Computed values

## CsBi₂CuS₄ (Cmc2₁)
r²SCAN+rVV10 results
highest phonon frequency: 317 cm-1
highest longitudinal phonon frequency at gamma: 308 cm-1
mean phonon frequency: 138 cm-1
Debye temperature of the mean phonon frequency: 264 K
widest phonon gap: 28 cm-1
zero point energy: 25.6 meV/atom

## monoclinic NbSb₂(001) on an orthorhombic SrBi₂Ta₂O₉(100) substrate
r²SCAN+rVV10 results
shortest distance across: 1.80 Å
interface dipole: -1.63 eV

## TaIrPd (Cmcm)
r²SCAN results
plasma frequency: 3.70 eV
rms Fermi velocity: 5.11 ×10⁵ m/s
resistivity times mean free path: 18.7 ×10⁻¹⁶ Ω m²
lowest plasma frequency: 2.59 eV
highest plasma frequency: 4.58 eV
resistivity times mean free path along best axis: 12.3 ×10⁻¹⁶ Ω m²

## BiO₂ (C2/c)
r²SCAN shifted to the HSE06 gap results
calculated onset above band gap: 0.17 eV
onset of direct absorption at 10 per μm: 2.94 eV
direct absorption at 589 nm: 0.00 per μm
efficiency of an ideal solar cell 0.5 μm thick by direct absorption: 11.2 %

## YbRu₂P₂ (I4/mmm)
r²SCAN results
permittivity at 633 nm (ε1): 7.2
permittivity at 633 nm (ε2): 15

## C6H10Cl6O2 (P21/c)
r²SCAN+rVV10 results
distance to the next valence band: 0.00 eV

## BaCo2Si2O7 (C2/c)
r²SCAN+U shifted to the HSE06 gap results
onset of direct absorption at 1 per μm: 4.90 eV
calculated onset above band gap: 0.29 eV
onset of direct absorption at 10 per μm: 5.95 eV
direct absorption at 589 nm: 0.00 per μm
efficiency of an ideal solar cell 0.5 μm thick by direct absorption: 0.0 %

## C₁₉H₁₇ClO₂ (P1̄)
r²SCAN+rVV10 results
mean electron effective mass: 7.20 electron masses

## Mn₃RuS₆ (R3̄)
r²SCAN results
states at the Fermi level: 0.36 per eV per atom

## Ca8Mg2Sn (Immm)
r²SCAN results
interband ε2 (0.5 eV): 69
interband ε2 (0.75 eV): 40
interband ε2 (1 eV): 29
interband ε2 (1.25 eV): 20
interband ε2 (1.5 eV): 13
interband ε2 (2 eV): 8.1

## MnO2 (I4/m)
r²SCAN+U results
elastic constant (C16): -17.7 GPa

## NiV2Te2O10 (P-1)
r²SCAN+U results
nearest neighbours (V–O): 1.65 Å
nearest neighbours (Te–O): 1.90 Å
nearest neighbours (Ni–O): 2.03 Å

## TiN(001) on SrF2(110) (fluorite structure)
r²SCAN+rVV10 results
remark: this method failed a lab check: a work of adhesion's change between two substrates
work of separation: 0.68 J/m²
work of adhesion (at most twice the metal's surface energy): 0.68 J/m²
contact angle: 128 degrees

## GeO₂ (P1)
r²SCAN results
mean electronic relative permittivity: 2.272
long-wavelength refractive index (mean over directions): 1.507
expt.: GeO2 (P42/mnm): electronic permittivity = 4.1 (in the basal plane); GeO2 (quartz, P3121): refractive index = 1.735

## ScMn₂B₄ (Immm)
r²SCAN results
states at the Fermi level: 0.28 per eV per atom

## Mg₆Rh₅Cu (Immm)
r²SCAN results
mean Bader basin volume (Mg): 5.2 Å³
mean Bader basin volume (Rh): 25.3 Å³
mean Bader basin volume (Cu): 19.4 Å³

## BaS₂O₆F₂ (P3̄m1)
r²SCAN results
calculated band gap: 5.97 eV

## Sr₃TbRhO₆ (R3̄c), at 600 K
r²SCAN results
frequency below which heat is carried in 100 nm grains (50%): 77 cm-1
frequency below which heat is carried in 100 nm grains (90%): 203 cm-1

## Dy₂Mo₃O₁₀(SeO₃)₂·H₂O (P2₁/m)
r²SCAN results
formation energy: -2.10 eV per atom

## beta-FeSi₂, -3% biaxial strain in the (100) plane
r²SCAN results
calculated band gap: 0.93 eV
expt.: unstrained FeSi2 (β, Cmce): band gap = 0.85 eV (direct)

## Sc₆PtAl₃ (P2₁/m)
r²SCAN results
states at Fermi level with spin-orbit coupling: 0.78 per eV per atom
cohesive energy with spin-orbit coupling: 4.55 eV/atom

## PbCdSn2Se4 (P2/m)
GGA-PBEsol results
formation energy: -0.46 eV per atom

## La₃Rh₂B₂N₃ (I4/mmm)
r²SCAN results
elastic constant (C11): 223 GPa
elastic constant (C12): 130 GPa
elastic constant (C13): 116 GPa
elastic constant (C33): 303 GPa
elastic constant (C44): 69.8 GPa
elastic constant (C66): 103 GPa

## InSb₂Al₂P₅ (C222₁)
optPBE-vdW results
density of states within about 0.4 eV of the Fermi level: 0.377 states/eV per atom